DFT results

[r2SCAN] AsCrFe in P-62m, No. 189: unscreened Drude plasma energy = 1.97 eV, lowest plasmon energy = 19.47 eV, solar absorptivity of the opaque material = 53 %, light transmittance τ_v of a 10 nm layer = 28 %, hyperbolic spectral bandwidth Δ(ħω) = 0.00 eV, mean interband ε″ (800–2500 nm) = 22 [observed: plasma energy 0.879 eV (along c, 6 K, reflectance)]
[r2SCAN] Sn4Sr3Zn2 in C2/m, No. 12: unscreened Drude plasma energy = 2.09 eV, minimum unscreened plasma energy over polarizations = 1.22 eV, lowest plasmon energy = 11.49 eV, solar absorptivity of the opaque material = 53 %, light transmittance τ_v of a 10 nm layer = 22 %, hyperbolic spectral bandwidth Δ(ħω) = 0.00 eV
[r2SCAN] Sr2IrZn3 in Fmmm: unscreened Drude plasma energy = 3.95 eV, minimum unscreened plasma energy over polarizations = 2.41 eV, lowest plasmon energy = 10.05 eV, Q_LSP (−ε′/ε″) at 633 nm = 0.21, solar absorptivity of the opaque material = 39 %, light transmittance τ_v of a 10 nm layer = 35 %
[r2SCAN] ZrPtIn5 in P4/mmm: unscreened Drude plasma energy = 4.98 eV, minimum unscreened plasma energy over polarizations = 3.63 eV, lowest plasmon energy = 12.25 eV, solar absorptivity of the opaque material = 38 %, light transmittance τ_v of a 10 nm layer = 18 %, hyperbolic spectral bandwidth Δ(ħω) = 0.00 eV
[r2SCAN] TiNbWIr in F-43m: unscreened Drude plasma energy = 3.50 eV, lowest plasmon energy = 14.34 eV, Q_LSP (−ε′/ε″) at 633 nm = 0.22, solar absorptivity of the opaque material = 36 %, light transmittance τ_v of a 10 nm layer = 11 %, mean interband ε″ (800–2500 nm) = 47
[r2SCAN] CuHoSi in P63/mmc, No. 194: unscreened Drude plasma energy = 2.98 eV, minimum unscreened plasma energy over polarizations = 2.18 eV, lowest plasmon energy = 15.41 eV, Q_LSP (−ε′/ε″) at 633 nm = 0.57, solar absorptivity of the opaque material = 45 %, light transmittance τ_v of a 10 nm layer = 41 %
[r2SCAN] HfRh6Sc5 in Cmmm, No. 65: unscreened Drude plasma energy = 4.74 eV, minimum unscreened plasma energy over polarizations = 4.68 eV, lowest plasmon energy = 11.40 eV, Q_LSP (−ε′/ε″) at 633 nm = 0.44, solar absorptivity of the opaque material = 44 %, light transmittance τ_v of a 10 nm layer = 46 %
[r2SCAN] TaAl10 in Fd-3m: unscreened Drude plasma energy = 2.66 eV, lowest plasmon energy = 16.31 eV, Q_LSP (−ε′/ε″) at 633 nm = 0.23, solar absorptivity of the opaque material = 32 %, light transmittance τ_v of a 10 nm layer = 13 %, mean interband ε″ (800–2500 nm) = 67
[r2SCAN+rVV10] PtS4Sb in C2/m, No. 12: unscreened Drude plasma energy = 2.02 eV, minimum unscreened plasma energy over polarizations = 1.37 eV, lowest plasmon energy = 20.44 eV, solar absorptivity of the opaque material = 66 %, light transmittance τ_v of a 10 nm layer = 44 %, hyperbolic spectral bandwidth Δ(ħω) = 0.00 eV
[r2SCAN+rVV10] Ba2Bi2In2P in C2/m, No. 12: unscreened Drude plasma energy = 4.55 eV, minimum unscreened plasma energy over polarizations = 1.03 eV, lowest plasmon energy = 10.48 eV, solar absorptivity of the opaque material = 43 %, hyperbolic spectral bandwidth Δ(ħω) = 1.30 eV
[r2SCAN] Ba3RhIn in C2/m: unscreened Drude plasma energy = 1.41 eV, minimum unscreened plasma energy over polarizations = 1.25 eV, lowest plasmon energy = 8.33 eV, solar absorptivity of the opaque material = 51 %, light transmittance τ_v of a 10 nm layer = 32 %, hyperbolic spectral bandwidth Δ(ħω) = 0.00 eV
[r2SCAN] Ca3Cu3Ga8 in Immm, No. 71: unscreened Drude plasma energy = 4.33 eV, minimum unscreened plasma energy over polarizations = 3.93 eV, lowest plasmon energy = 13.72 eV, Q_LSP (−ε′/ε″) at 633 nm = 0.05, solar absorptivity of the opaque material = 39 %, light transmittance τ_v of a 10 nm layer = 18 %
[r2SCAN] Y2PtAu in Pmc21: unscreened Drude plasma energy = 3.45 eV, minimum unscreened plasma energy over polarizations = 3.05 eV, lowest plasmon energy = 12.40 eV, Q_LSP (−ε′/ε″) at 633 nm = 0.33, solar absorptivity of the opaque material = 43 %, light transmittance τ_v of a 10 nm layer = 40 %
[r2SCAN] Ge2In3NiSr3 in P-62m, No. 189: unscreened Drude plasma energy = 2.83 eV, minimum unscreened plasma energy over polarizations = 2.48 eV, lowest plasmon energy = 11.91 eV, Q_LSP (−ε′/ε″) at 633 nm = 0.05, solar absorptivity of the opaque material = 46 %, light transmittance τ_v of a 10 nm layer = 22 %
[r2SCAN] Y5Au2Sb in I4/mcm: unscreened Drude plasma energy = 2.11 eV, minimum unscreened plasma energy over polarizations = 1.92 eV, lowest plasmon energy = 13.22 eV, Q_LSP (−ε′/ε″) at 633 nm = 0.22, solar absorptivity of the opaque material = 47 %, light transmittance τ_v of a 10 nm layer = 40 %
[r2SCAN] Al8Fe4Lu in I4/mmm, No. 139: unscreened Drude plasma energy = 4.01 eV, minimum unscreened plasma energy over polarizations = 3.00 eV, lowest plasmon energy = 17.88 eV, solar absorptivity of the opaque material = 43 %, light transmittance τ_v of a 10 nm layer = 29 %, hyperbolic spectral bandwidth Δ(ħω) = 0.00 eV
[r2SCAN] Y2Pt4Ga3Ge in P-4m2: unscreened Drude plasma energy = 3.92 eV, minimum unscreened plasma energy over polarizations = 2.02 eV, lowest plasmon energy = 14.31 eV, Q_LSP (−ε′/ε″) at 633 nm = 0.20, solar absorptivity of the opaque material = 39 %, light transmittance τ_v of a 10 nm layer = 30 %
[r2SCAN] HfPd3Pt4 in Immm, No. 71: unscreened Drude plasma energy = 4.48 eV, minimum unscreened plasma energy over polarizations = 3.15 eV, lowest plasmon energy = 22.14 eV, Q_LSP (−ε′/ε″) at 633 nm = 0.26, solar absorptivity of the opaque material = 34 %, light transmittance τ_v of a 10 nm layer = 18 %
[r2SCAN] Cu2P2U in P-3m1, No. 164: unscreened Drude plasma energy = 1.98 eV, minimum unscreened plasma energy over polarizations = 0.32 eV, lowest plasmon energy = 17.94 eV, solar absorptivity of the opaque material = 54 %, light transmittance τ_v of a 10 nm layer = 28 %, hyperbolic spectral bandwidth Δ(ħω) = 0.00 eV
[r2SCAN] PdRu5Ta6 in Immm, No. 71: unscreened Drude plasma energy = 4.57 eV, minimum unscreened plasma energy over polarizations = 4.48 eV, lowest plasmon energy = 16.25 eV, solar absorptivity of the opaque material = 39 %, light transmittance τ_v of a 10 nm layer = 17 %, hyperbolic spectral bandwidth Δ(ħω) = 0.00 eV
[r2SCAN] PtAuZn2 in Cmmm: unscreened Drude plasma energy = 7.20 eV, minimum unscreened plasma energy over polarizations = 5.97 eV, lowest plasmon energy = 15.18 eV, Q_LSP (−ε′/ε″) at 633 nm = 0.89, solar absorptivity of the opaque material = 30 %, light transmittance τ_v of a 10 nm layer = 37 %
[r2SCAN] Co2CuNi3 in P4/mmm, No. 123: unscreened Drude plasma energy = 6.80 eV, minimum unscreened plasma energy over polarizations = 6.51 eV, lowest plasmon energy = 11.59 eV, Q_LSP (−ε′/ε″) at 633 nm = 0.61, solar absorptivity of the opaque material = 28 %, light transmittance τ_v of a 10 nm layer = 21 %
[r2SCAN] Au2Mg2Zn in Immm, No. 71: unscreened Drude plasma energy = 7.52 eV, minimum unscreened plasma energy over polarizations = 6.44 eV, lowest plasmon energy = 7.89 eV, Q_LSP (−ε′/ε″) at 633 nm = 0.44, solar absorptivity of the opaque material = 22 %, light transmittance τ_v of a 10 nm layer = 26 %
[r2SCAN] Al9BaNi2 in P6/mmm, No. 191: unscreened Drude plasma energy = 4.12 eV, minimum unscreened plasma energy over polarizations = 3.86 eV, lowest plasmon energy = 13.48 eV, Q_LSP (−ε′/ε″) at 633 nm = 0.15, solar absorptivity of the opaque material = 37 %, light transmittance τ_v of a 10 nm layer = 13 %